r2SCAN + SOC predicts that triclinic Mg2B2O5 (dimagnesium diborate) in P1, #1 has a r2SCAN band gap with spin-orbit coupling of 5.38 eV.
DFT-PBEsol predicts that LaHfNbO6 in P-31c (+1% biaxial strain in the (0001) plane, other dimensions held) has a lowest q = 0 optical phonon frequency ν_opt (minus sign if imaginary) of 65.05 1/cm, an average high-frequency dielectric constant of 4.716, a long-wavelength refractive index n∞ averaged over polarisation directions of 2.172 and a signed birefringence (nε − nω) of -0.213.
r2SCAN+rVV10 predicts that Li2InSbBr6 in R-3 has a highest pure quadrupole resonance frequency of bromine of 81.1 MHz.
DFT-r2SCAN gives orthorhombic K2PdO2 in Immm, #71 an elastic tensor component C44 of 2.0 GPa, an elastic tensor component C55 of 22.1 GPa and an elastic tensor component C66 of 36.5 GPa.
DFT-HSE06 predicts that HfPt in Pmma has a theoretical bandgap energy of 0.00 eV.
DFT-r2SCAN predicts that scheelite-type scandium orthovanadate in I41/a, #88 (T = 600 K) has a median heat-carrier MFP of 2.8 nm, a κ-weighted median phonon speed of 3.3 km/s and a median relaxation time τ of the heat carriers of 0.79 ps.
DFT-r2SCAN predicts that hexagonal LaY2Ga6 in P6/mmm, #191 has an elastic tensor component C11 of 186 GPa, an elastic tensor component C12 of 51.4 GPa, an elastic tensor component C13 of 32.0 GPa, an elastic tensor component C33 of 125 GPa and an elastic tensor component C44 of 56.9 GPa.
r2SCAN with HSE06's shift gives amorphous Ge25Te30Se45 (at.%) (remark: a learned potential made the glass) a refractive index at 1550 nm of 2.921.
DFT-HSE06 gives MgCu2SiS4 in I-42m (+1.5% biaxial strain in the (001) plane) a theoretical bandgap energy of 2.90 eV. In the lab, unstrained MgCu2SiS4 (Pmn21) shows a band gap of 3.2 eV (powder, UV/Vis/NIR diffuse reflectance).
r2SCAN+rVV10 predicts that ScPO4(100) (zircon structure) with a Sn(100) overlayer has a separation between the metal and substrate slabs of 2.47 Å.
DFT-r2SCAN gives tetragonal Sc2ZnSn2 in P4/mbm, #127 an electric field gradient Vzz at Sc of 1.96 ×10²¹ V/m², a η of the EFG at Sc of 0.79, an absolute value of eQV_zz/h at the scandium nucleus of 10.4 MHz, a highest pure quadrupole resonance frequency of scandium of 2.09 MHz, an electric field gradient Vzz at Zn of -0.15 ×10²¹ V/m² and a η of the EFG at Zn of 0.00.
DFT-r2SCAN predicts that cubic LiRu3Al4 in Im-3m, #229 has a ΔEf of -0.67 eV per atom.
DFT-r2SCAN gives manganese interstitial migration in zinc-blende ZnTe (charge state +1, unpaired electrons: 4) (remark: this method missed its lab check) a migration energy Em for 3D transport of 0.41 eV.
DFT-r2SCAN predicts that orthorhombic Hf2Ti3In3 in Immm, #71 (remark: metallic, and in good metals electrons carry most of the heat) has a bulk-to-shear modulus ratio of 1.89, a longitudinal sound velocity vL of 4.46 km/s, a S-wave velocity VS of 2.49 km/s, a Debye sound velocity vD of 2.77 km/s, a Debye temperature (ΘD) of 304 K and a theoretical minimum κL of 0.71 W/m-K.
r2SCAN+SOC predicts that tetragonal ScZr3 in P4/mmm, #123 (in the YZr3 lattice) has a density of states N(E) averaged over approximately EF ± 0.2 eV of 1.398 states/eV per atom and an average electron speed at the Fermi level of 2.345 10⁵ m/s.
rVV10 gives triclinic VNIBr3 in P-1, #2 (in the VNICl3 lattice) a lowest q = 0 optical phonon frequency ν_opt (minus sign if imaginary) of 40.47 1/cm.
r2SCAN+U+rVV10 shifted to the HSE06 gap gives rhombohedral Cs3Tl3VBr8 in R-3m, #166 a RI (long-wavelength limit) of 1.81, an ε_inf of 3.28, a refractive index at 589 nm of 1.86, a long-wavelength Δn of 0.006, a double refraction for 589 nm light of 0.009 and an Abbe number of 24.
r2SCAN + SOC gives electrons in the conduction band of monoclinic ordered Zr0.5Ti0.5O2 in P2/c, #13 a Seebeck coefficient (1e+18 cm⁻³ doping, 900 K) of -825 μV/K, a Seebeck coefficient (1e+19 cm⁻³ doping, 900 K) of -627 μV/K, a Seebeck coefficient (1e+20 cm⁻³ doping, 900 K) of -429 μV/K and a Seebeck coefficient (1e+21 cm⁻³ doping, 900 K) of -234 μV/K.
r2SCAN+rVV10 with HSE06 band edges gives Eu on Hg's site in MgHgSn2P4 in I-4 an ε(1+/0) − Ev of 0.41 eV and an Ec − ε(1+/0) of 0.94 eV.
B3LYP predicts that cubic PbCd15Se16 in Im-3m, #229 has a theoretical bandgap energy of 0.16 eV.
LAK predicts that Cs2VMnF6 in Fm-3m has a largest local spin magnetic moment μ_spin of 4.615 μB.
DFT-r2SCAN gives monoclinic Ag2NiMn2S6 in C2/m, #12 a number of electrons in occupied 3p states per S atom of 4.7 and an occupied S 3p band centre relative to the VBM of -3.36 eV.
DFT-r2SCAN predicts that orthorhombic Mn5Co3 in Cmmm, #65 has a site magnetic moment (max.) of 3.41 μB, a magnetisation μ0M of 1.67 T and a Fermi-level spin polarization magnitude of 87 %.
DFT-r2SCAN gives tetragonal Nb4GaB in P4/mcc, #124 a ΔEf of -0.47 eV per atom.
PET-OMat-S (machine-learned potential) gives Ni3Sn-type Ti3In (+0.5% biaxial strain parallel to (0001)) a strain energy per atom of 0.521 meV/atom and an average in-plane stress (tensile positive) of 0.850 GPa.
DFT-r2SCAN predicts that cubic SmYCo4 in F-43m, #216 (remark: 4f moments left out) has a magnetization M of 0.66 Bohr magnetons per atom.
DFT-r2SCAN predicts that rhombohedral NaBaB9O15 in R3c, #161 has a ΔEf of -2.69 eV per atom.
DFT (LDA) predicts that cadmium incorporated on the aluminum sublattice (3-fold site) in orthorhombic NiAl3 (nickel trialuminide) in Pnma, #62 (site fraction 1/24) has a density of states N(E) averaged over approximately EF ± 0.4 eV of 0.302 states/eV per atom.
r2SCAN+rVV10 predicts that LuHI2 in P63/mmc has an E_hull of 0.0 meV/atom, an E_coh of 3.74 eV per atom, a calculated density of 7.04 g/cm³ and a heat of formation with spin-orbit effects included of -1.262 eV per atom.
r2SCAN+rVV10 predicts that monoclinic C4H7LiO6 in P21/c, #14 has a theoretical bandgap energy of 3.40 eV.
DFT-HSE06 predicts that the (11-20) face of hexagonal ZnMoN2 in P63mc, #186 (thickness t = 4.3 Å) has a theoretical minimum direct band gap of 0.939 eV.
DFT-r2SCAN predicts that LaPt4Ga2Al in R-3m has a compression modulus of 142 GPa.